Crystal, Symmetry, System, Functional, Remark, Result, experiment
BiCrBPTe6, P1, -, r²SCAN+rVV10, the magnetic order is undecided, largest atomic moment 3.14 μB; magnetisation 0.12 T; lead of parallel spins over the best other order 0.0 meV per magnetic atom, -
strontium lanthanum platinum germanide (SrLaPt2Ge4), Amm2, -, r2SCAN, -, interband ε2 (3 eV) 11; interband ε2 (5 eV) 7.4, -
amorphous Si34Ge33Te33, -, -, r²SCAN with HSE06's shift, a learned potential made the glass, refractive index at 1550 nm 4.220, -
rubidium platinum oxide (Rb4PtO4), I4/m, -, r2SCAN, -, "sizes of spin moments (with spin-orbit coupling, Pt) 0.58 μB; sizes of spin moments (with spin-orbit coupling, O) 0.22 μB; net spin moment (with spin-orbit coupling) 1.76 μB per formula unit", -
C16H10AuN6NaS6, P2_1/c, -, r²SCAN+rVV10, -, mean Bader basin volume (Na) 8.4 Å³; mean Bader basin volume (Au) 22.5 Å³; mean Bader basin volume (C) 10.0 Å³; mean Bader basin volume (N) 18.3 Å³; mean Bader basin volume (H) 6.4 Å³; mean Bader basin volume (S) 26.6 Å³, -
CuSbOS, Pbcm, -, r2SCAN, -, nearest neighbours (Sb–O) 2.06 Å; nearest neighbours (Cu–S) 2.22 Å, -
ordered In0.25Al0.75Sb, Pmm2, -, r²SCAN+D4, -, lowest optical phonon at the zone centre (negative if imaginary) 47.93 cm⁻¹; mean electronic relative permittivity 11.01; long-wavelength refractive index (mean over directions) 3.318, -
Ba1 Sb2 Te4(1 0 1) surface, Pnma, -, r2SCAN, -, surface energy 0.32 J/m2, -
ML bismuth oxyiodide in contact with antimony(01-12), -, -, r²SCAN+rVV10, -, unrelaxed work of separation 0.269 J/m²; spacing 3.605 Å; work function of the contact 4.330 eV, -
Fe-Ni compound Fe5Ni7, P4/mmm, "double counting: fixed, bands: pbesol, kelvin: 600", PBEsol+DMFT at 600 K with a fixed double counting, -, "magnetic ions' share of the states at the poorer edge of the gap by DMFT, taken as 0 if there is no gap or a wide band sets it 0.00 %", -
Sn-Pb compound Sn4Pb, I4/m, -, LDA, doubtful, density of states within about 0.4 eV of the Fermi level 0.463 states/eV per atom, -
YHf2N3, P-3m1, -, r2SCAN, -, shear modulus 169.6 GPa; Young's modulus 412 GPa, -
tantalum nitride (Ta2N), P-31m, "Co-for-Ta substitution (CoTa), 1 of 18 replaced", r2SCAN, -, substitution energy 2.37 eV, -
"Pm-3m YZn(110) on I-42d CaGeN2(110), fit 3", -, -, r²SCAN+rVV10 with HSE06 band edges, this method failed a lab check: a barrier's change between two metals on one substrate, electron barrier 2.24 eV; hole barrier 1.77 eV, -
magnesium tantalum nitride (Mg2TaN3), C2/m, "vacancy on the N sublattice (VN), on the 8j site with fractional coordinates 0.25, 0.17, 0.27", r²SCAN with HSE06 band edges, further charges may be stable, transition level above valence band (+3/+2) 1.14 eV; transition level below conduction band (+3/+2) 0.99 eV; transition level above valence band (+2/+1) 1.71 eV; transition level below conduction band (+2/+1) 0.42 eV; transition level above valence band (+1/0) 2.13 eV; transition level below conduction band (+1/0) 0.00 eV, -
Zr-Nb compound ZrNb5, Cmmm, -, r2SCAN, -, elastic constant (C44) 8.7 GPa; elastic constant (C55) 18.4 GPa; elastic constant (C66) 45.4 GPa, -
La-Au-Al compound LaAu2Al3, C2/m, -, r2SCAN, -, resistivity times mean free path along worst axis 39.1 ×10⁻¹⁶ Ω m², -
potassium tetrachloropalladate(II) (100) on yttrium fluoride (101), -, -, r²SCAN+rVV10, -, work of separation 0.297 J/m²; shortest distance across 2.59 Å; interface dipole -1.09 eV, -
Gd-Pd-Cd compound Gd2Pd2Cd, P4/mbm, -, r2SCAN, -, largest spin moment within a sphere 7.10 μB; best other order less best altermagnet -14 meV per magnetic atom, -
lithium fluoride (LiF), P6_3/mmc, -, r2SCAN, -, formation energy -3.15 eV/atom, "LiF (NaCl type, Fm-3m): formation enthalpy = -147.1 kcal/mol, or -3.189 eV/atom (298 K)"
zinc selenide (ZnSe), -, Li-for-Zn substitution paired with a Li-for-Zn substitution (LiZn–LiZn), r2SCAN, -, metastable transition level above valence band (0/-1) -0.19 eV; metastable transition level above valence band (-1/-2) 0.36 eV, -
strontium beryllium nitride (SrBe2N2), I4/mcm, Li-for-Be substitution (LiBe), r²SCAN with HSE06 band edges, further charges may be stable, emission width at 300 K (electron capture at charge 0) 0.52 eV, -
C1 Hf6 O1, C2/m, -, r2SCAN, -, shear modulus 56.6 GPa; Young's modulus 151 GPa; Poisson ratio 0.33; density 12.9 g/cm³; hydrostatic bulk modulus 152 GPa; universal anisotropy index 2.8, -
V-Au compound VAu4, I4/mmm, biaxially strained by +1.5% in the (001) plane, r2SCAN, -, strain normal to the (001) plane -2.284 %, -
LaMg2Ni3, P6/mmm, -, r2SCAN, -, colour CIELAB (L*) 76; colour CIELAB (a*) -1; colour CIELAB (b*) 0.00; colour CIELAB (C*) 1, -
Ba3Ta2Se9, P21/c, -, r2SCAN, -, theoretical least direct gap 1.62 eV, "band gap = 1.6 eV (monoclinic Ba3TM2Se9 type, powder, 298 K, UV-vis diffuse reflectance)"
O13 Pb4 Rh1 Sb3, R3m, -, r²SCAN shifted to the HSE06 gap, -, refractive index at 589 nm (across c) 2.42; refractive index at 589 nm (along c) 2.46, -
N-terminated diamond(100)/aluminum interface, -, -, r2SCAN, -, interface energy 1.97 J/m², -
Al2W3O12, Pbcn, -, PBE, without LO-TO splitting, highest zone-center phonon frequency 1020 cm-1, -
Ba-Ga-Al compound Ba3Ga4Al2, C2/m, -, r2SCAN, -, permittivity at 633 nm (ε1) 4.3; permittivity at 633 nm (ε2) 16, -
Na4Ba3As4, Immm, anion: As, r²SCAN+rVV10, -, energy of hydrolysis to AsH3 -0.64 eV per H₂O, -
chalcopyrite BeGeP2(1 0 1) surface, -, "terminated by a half-occupied layer of P over Be, from the bulk band edges", r2SCAN, -, surface ionization energy 5.05 eV, -